Simulation summary

| crystal | symmetry | case | functional | remark | result | experiment |
|---|---|---|---|---|---|---|
| trigonal BaCaAg2Bi2 | P-3m1, No. 164 | - | r²SCAN+rVV10 | - | electrons per atom (filled shells, Bi 6p) 4.6; band centre from the Fermi level (filled shells, Bi 6p) -2.59 eV | - |
| trigonal Na3In3SeS5 | P31m, No. 157 | at 2 GPa | TASK | - | theoretical smallest direct gap 3.371 eV | - |
| CaIrO3-type MgGeO3 | - | N_O, site 8f at 0 0.37 0.56 | r²SCAN with HSE06 band edges | - | emission width at 300 K (hole capture at charge -1) 0.75 eV | - |
| monoclinic BaPt2Sb2 | C2/m, No. 12 | - | r²SCAN+rVV10 | - | unscreened plasma energy of free electrons 3.80 eV; least unscreened plasma energy over polarisations 3.08 eV; lowest plasmon 11.96 eV; sunlight absorbed by an opaque piece 51 %; daylight through a 10 nm film 36 %; width of hyperbolic range 0.00 eV | - |
| hexagonal WMo5C6 | P-6m2, No. 187 | - | OFR2 | - | volume 10.3 Å³/atom | - |
| Rh6CoNi | Pmma | 2 + 2 superlattice | PBEsol | doubtful | net moment 0.56 μB/atom | - |
| Li8Nb2O9 | P-1 | O vacancy, site 2i at 0.42 0.36 0.06 | r²SCAN with HSE06 band edges | further charges may be stable | unpaired electrons (charge +2) 0.00; unpaired electrons (charge +1) 1; unpaired electrons (charge 0) 0.00 | - |
| MnFe2Pt | I4/mmm | - | r2SCAN | - | nearest neighbours (Fe–Fe) 2.59 Å; nearest neighbours (Mn–Pt) 2.59 Å | - |
| orthorhombic Cu2ZnSiSe4 | Pmn21, No. 31 | F_Se, site 2a at 0 0.35 0.87 | HSE06 | - | transition level above valence band (+1/-1) 1.33 eV; transition level below conduction band (+1/-1) 0.42 eV | - |
| monoclinic LiNiO2 | P21/c, No. 14 | - | r²SCAN+U | - | energy of formation -1.51 eV/atom | LiNiO2 (R-3m): formation enthalpy = -593.2 kJ/mol (powder, 298 K, high-temperature oxide melt drop solution calorimetry) |
| Ga4GeO8 (201)/BeS (110) interface | - | - | r²SCAN+rVV10 | - | work of separation 0.750 J/m²; shortest distance across 1.56 Å; interface dipole -0.360 eV | - |
| hexagonal La2NiAs2 | P63/mmc, No. 194 | - | r2SCAN | - | shear modulus 43.9 GPa; Young's modulus 113 GPa; Poisson ratio 0.29; density 6.71 g/cm³; hydrostatic bulk modulus 87.5 GPa; universal anisotropy index 0.17 | - |
| orthorhombic LaCu2Sb2 | Cmcm, No. 63 | - | r2SCAN | - | field gradient Vzz (La) 0.81 ×10²¹ V/m²; field gradient's asymmetry (La) 0.48; quadrupole coupling size (La) 4.05 MHz; highest NQR line (La) 0.848 MHz | - |
| Li4Ag4Au | I4/mmm | - | r2SCAN | - | nearest neighbours (Li–Li) 2.75 Å; nearest neighbours (Li–Au) 2.79 Å; nearest neighbours (Ag–Au) 2.80 Å | - |
| hexagonal Sr2Pt7Al12 | P-6, No. 174 | - | r2SCAN | - | bulk modulus 124 GPa | - |
| hexagonal Ag6AuBi | P-6m2, No. 187 | - | r2SCAN | - | plasma frequency 5.32 eV; rms Fermi velocity 9.33 ×10⁵ m/s; resistivity times mean free path 17.0 ×10⁻¹⁶ Ω m²; lowest plasma frequency 5.10 eV; highest plasma frequency 5.74 eV; resistivity times mean free path along best axis 14.8 ×10⁻¹⁶ Ω m² | - |
| tetragonal Ti2Cd | I4/mmm, No. 139 | on the lattice of Ti2Ir | PET-OMat-S (machine-learned potential) | without LO-TO splitting | top optical phonon 318 cm-1 | - |
| triclinic Ba3SrSb2O9 | P-1, No. 2 | F_O, site 2i at 0.42 0.26 0.57, in the growth that favours it most | r²SCAN with HSE06 band edges | - | formation energy with Fermi level at valence band top (charge +1) -2.04 eV; formation energy with Fermi level at valence band top (charge 0) 2.00 eV; formation energy with Fermi level at valence band top (charge -1) 4.92 eV | - |
| tetragonal Sc2ZrSnB | P4/mmm, No. 123 | - | r2SCAN | - | field gradient Vzz (Sc) -11.1 ×10²¹ V/m²; field gradient's asymmetry (Sc) 0.15; quadrupole coupling size (Sc) 59.2 MHz; highest NQR line (Sc) 12.7 MHz; field gradient Vzz (Zr) -28.8 ×10²¹ V/m²; field gradient's asymmetry (Zr) 0.00 | - |
| rhombohedral ordered Sn0.125Si0.875 | R3, No. 146 | - | PBEsol | - | elastic constant C44 57.17 GPa; Poisson's ratio (Hill average) 0.223; Vickers hardness (empirical estimate) 7.886 GPa; longitudinal speed of sound in a polycrystal 6.567 km/s; transverse speed of sound in a polycrystal 3.922 km/s; elastic Debye temperature 482.0 K | - |
| orthorhombic TiMnV4Mo2 | Pmmn, No. 59 | -2.4% biaxial strain in the (001) plane | PBEsol | - | density of states within about 0.4 eV of the Fermi level 1.062 states/eV per atom; energy relative to the unstrained cell 13.24 meV/atom; mean in-plane stress, positive in tension -6.648 GPa | - |
| wurtzite-stannite Cu2CdSiSe4 | - | - | r2SCAN | - | rms displacement at 298 K (Si, a) 0.094 Å; rms displacement at 298 K (Si, b) 0.094 Å; rms displacement at 298 K (Si, c) 0.091 Å; rms displacement at 298 K (Se, a) 0.105 Å; rms displacement at 298 K (Se, b) 0.105 Å; rms displacement at 298 K (Se, c) 0.100 Å | - |
| tetragonal BaNd2PdO5 | P4/mbm, No. 127 | - | r2SCAN | - | electron mass (in the ab plane) 3.3 m_e; electron mass (along c) 3.3 m_e | - |
| trigonal Hf2NbC3 | P-3m1, No. 164 | - | r2SCAN | - | electrons per atom (filled shells, Hf 5d) 2.8; electrons per atom (filled shells, Nb 4d) 3.8; electrons per atom (filled shells, C 2p) 3.3; band centre from the Fermi level (filled shells, C 2p) -3.61 eV | - |
| cubic PtAg3 | Pm-3m, No. 221 | +1% uniaxial strain along [111] | EAM (force field) | without LO-TO splitting | top optical phonon 194 cm-1 | - |
| monoclinic LiAgV2O4F4 | P2/c, No. 13 | - | r²SCAN + spin-orbit coupling | The holes are so heavy that they may hop rather than move in bands, which the calculation assumes | undoped conductivity over relaxation time (best conducting, 900 K) 8.4e-05 ×10¹⁸ per Ω m s; undoped conductivity over relaxation time (second, 900 K) 2.3e-05 ×10¹⁸ per Ω m s; undoped conductivity over relaxation time (third, 900 K) 4.2e-06 ×10¹⁸ per Ω m s | - |
| Ni9PdSb2 | P4/mmm | - | r2SCAN | - | mean Bader charge (Ni) -0.03 e; mean Bader charge (Pd) -0.39 e; mean Bader charge (Sb) 0.32 e | - |
| Nb2Ru3Zn | Cmmm | - | r2SCAN | - | elastic constant (C44) 111 GPa; elastic constant (C55) 109 GPa; elastic constant (C66) 105 GPa | - |
| Y2CuAgSn | Amm2 | at 6 GPa | HSE06 | without LO-TO splitting | top optical phonon 204 cm-1 | - |
| orthorhombic Rb2Pt3ZrS6 | Fmmm, No. 69 | - | r2SCAN | - | electrons per atom (filled shells, Rb 4p) 6.0; band centre from the valence band top (filled shells, Rb 4p) -11.04 eV; electrons per atom (filled shells, Pt 5d) 8.6; band centre from the valence band top (filled shells, Pt 5d) -2.78 eV; electrons per atom (filled shells, Zr 4d) 2.7; electrons per atom (filled shells, S 3p) 4.6 | - |
| orthorhombic MnCoIrSn | Pmmm, No. 47 | - | PBEsol | - | density of states within about 0.2 eV of the Fermi level 0.702 states/eV per atom; mean Fermi velocity 2.223 10⁵ m/s; spin polarisation near the Fermi level 3.75 %; largest spin moment on one atom 3.432 μB | - |
| LaPd2Pt3 | P6/mmm | - | r2SCAN | - | colour CIELAB (L*) 83; colour CIELAB (a*) -1; colour CIELAB (b*) 3; colour CIELAB (C*) 3 | - |